Calculated properties

1. CeEu2Si4 in Immm: DFT (r2SCAN) ρλ along the worst axis 47.9 ×10⁻¹⁶ Ω m²
2. tetragonal Tl2PbNpF8 in I-4m2, #119, 237Np Mössbauer effect: DFT (r2SCAN) Np isomer shift δ (vs. NpAl2) -4 mm/s
3. trigonal Sc3N2 in P-3m1, #164: DFT (r2SCAN) rms displacement of Sc along c at 298 K 0.062 Å, √⟨u_⊥c²⟩ of Sc at 298 K 0.062 Å, rms displacement of N along c at 298 K 0.072 Å, √⟨u_⊥c²⟩ of N at 298 K 0.065 Å
4. orthorhombic YCoGe in Pnma, #62: DFT (r2SCAN) shear modulus 66 GPa, modulus of elasticity in tension 161 GPa
5. tetragonal TaFeRh2 in P4/mmm, #123, fixed TaRuRh2 cell: MACE-MPA-0 (machine-learned potential) lowest Γ-point phonon frequency excluding acoustic modes (imaginary reported as negative) 93.23 cm⁻¹
6. amorphous Ge19Te73Se8 (at.%): r2SCAN with HSE06's shift (remark: a learned potential made the glass) refractive index (1550 nm) 4.098
7. C8H16N2O2 in P21/c: r2SCAN+rVV10 K/μ 1.90, longitudinal wave speed c_L 4.17 km s⁻¹, v_t 2.32 km s⁻¹, Debye velocity 2.58 km s⁻¹, T_Debye 377 K, minimum phonon thermal conductivity 1.2 W/(m K)
8. Fm-3m PbS(110)/Ia-3 La2O3(110) interface: r2SCAN+rVV10 with HSE06 band edges valence band discontinuity ΔE_v (positive if higher in PbS) 2.28 eV
9. interface between Cd and CdZnTe2(110): r2SCAN with HSE06 band edges (remark: this method failed a lab check: a barrier's change between two contacts on one III–V crystal; this method failed a lab check: a barrier's change between two nitrides or other such compounds on Si or Ge) n-type Schottky barrier 0.665 eV, p-type Schottky barrier 0.812 eV
10. B11 TiAg in P4/nmm, #129: HISS calculated E_g 0.00 eV
11. tetragonal Pt2VGa in P4/mmm, #123: DFT (r2SCAN) bare intraband plasma frequency ħω_p 3.29 eV, minimum principal-axis bare plasma energy ħω_p,min 2.53 eV, lowest-energy plasmon 12.62 eV, fraction of incident sunlight absorbed by an opaque specimen 43 %, visible light transmittance of a 10 nm film 18 %, hyperbolic window width 0.00 eV
12. Ag2MgF4 in Cmmm: hybrid DFT (HSE06) clamped-ion dielectric permittivity ε(∞) 2.35, optical index n 1.53, double refraction 0.073, sub-bandgap reflectance 0.044, electronic polarizability 8.20 Å³ per formula unit
13. tetragonal PdNi2In in P4/mmm, #123, (001) in-plane biaxial strain of +1%: PBEsol+DMFT largest long-lived d-shell local moment in the paramagnetic state 0.313 μ_B, max. d-shell μ_inst 1.008 μ_B, quasi-particle mass in units of the bare band mass 2.230
14. orthorhombic Bi3ScO7 in C2221, #20, electron transport: HSE06 + SOC Seebeck coefficient (1e+18 cm⁻³ doping, 600 K) -93 μV K⁻¹, Seebeck coefficient (1e+19 cm⁻³ doping, 600 K) -118 μV K⁻¹, Seebeck coefficient (1e+20 cm⁻³ doping, 600 K) -203 μV K⁻¹, Seebeck coefficient (1e+21 cm⁻³ doping, 600 K) -80 μV K⁻¹
15. HfO2 in Pca21, Zr on Hf's site next to a vacancy of Hf: DFT (r2SCAN) (remark: Zr_Hf–v_Hf(-4) may not be converged; Zr_Hf–v_Hf can rearrange into a lower defect) (−2/−4) level relative to the valence band maximum 1.10 eV
16. rhombohedral ordered Hf0.2Ti0.8C in R-3m, #166, -1.5% strain applied along the [11-20] axis: DFT (r2SCAN) unit-cell edge length c 38.14 Å, density 6.770 g/cm3, mean NN distance 2.179 Å, shortest Ti nearest-neighbour distance 2.171 Å, longest Ti bond length in the first coordination shell 2.192 Å, strain averaged over the two transverse directions 0.301 %
17. triclinic Li2MnV(P2O7)2 in P1, #1: r2SCAN+U electron band mass 36.00 m₀
18. orthorhombic Sc2ZrGa4 in Immm, #71: DFT (r2SCAN) absolute value of eQV_zz/h at the zirconium nucleus 3.68 MHz, highest ν_NQR(Zr) 1.04 MHz
19. Sn3Ge8Pb in P3m1, -2.25% biaxial strain in the (11-20) plane, other dimensions held: DFT (r2SCAN) lowest Γ-point phonon frequency excluding acoustic modes (imaginary reported as negative) 24.43 cm⁻¹
20. h-BN, Sr on the B site (SrB): r2SCAN+rVV10 with HSE06 band edges number of unpaired electrons in the +1 charge state 2, number of unpaired electrons in the 0 charge state 1, number of unpaired electrons in the -1 charge state 0.00
21. tetragonal ZrTi5N6 in P4/mmm, #123: PET-OMat-S (machine-learned potential) volume per atom 10.1 Å³/atom
22. orthorhombic RhPdAuSn in Pmmm, #47: DFT (r2SCAN) second-order elastic constant C44 59.5 GPa, second-order elastic constant C55 74.5 GPa, second-order elastic constant C66 83.4 GPa
23. Sr3CaPd in Cm: DFT (r2SCAN) density 3.33 g/cm3, energy above the lowest-energy combination of other phases 34 meV per atom, DOS(E_F) 0.60 per eV per atom
24. monoclinic Ga2Ge2O7 in P21/c, #14: DFT (r2SCAN) electron–LO-phonon coupling constant α_e 2.01, conduction-band polaron binding energy 110 meV, electron effective mass including polaronic renormalisation 0.46 m₀, average longitudinal optical (LO) phonon energy 53 meV
25. antifluorite K2O: MACE-MPA-0 (a learned potential that was trained on PBE), at its own relaxed structure and not DFT's volume per atom 23.0 Å³/atom [experiment: volume = 22.22 Å³/atom (diffraction)]
26. GdYFe2O6 in Pmc21: r2SCAN+U m_h* along c 2.4 m₀, hole effective mass along [010] 2.6 m₀, hole effective mass along the a axis 2.7 m₀
27. tetragonal NaLiS in P4/nmm, #129: hybrid DFT (HSE06) calculated min. direct gap 4.21 eV, calculated band-gap energy (incl. SOC) 4.18 eV
28. amorphous Si0.67B0.33O0.956N0.586: r2SCAN+rVV10 (remark: a learned potential made the glass) vibrational specific heat (harmonic, T = 100 K) 0.227 J/(g K), vibrational specific heat (harmonic, T = 150 K) 0.383 J/(g K), vibrational specific heat (harmonic, T = 200 K) 0.523 J/(g K), vibrational specific heat (harmonic, T = 250 K) 0.646 J/(g K), vibrational specific heat (harmonic, T = 300 K) 0.752 J/(g K), vibrational specific heat (harmonic, T = 400 K) 0.918 J/(g K)
29. orthorhombic CuAl7 in Fmmm, #69: DFT (PBEsol) resistivity ρ at 300 K 5.4 μΩ·cm
30. AgAlGeO4 in I-4, +2.4% biaxial strain in the (001) plane, other dimensions held: DFT (r2SCAN) electron band mass 0.48 m₀
31. BaAg2SiS4 in I222: DFT (r2SCAN) sulfur 3p band centre (filled states only, valence band top at zero) -3.66 eV
32. orthorhombic Pt6Cu5Si in Immm, #71: DFT (r2SCAN) absorptive part of the interband relative permittivity at 3 eV 12, absorptive part of the interband relative permittivity at 5 eV 6.0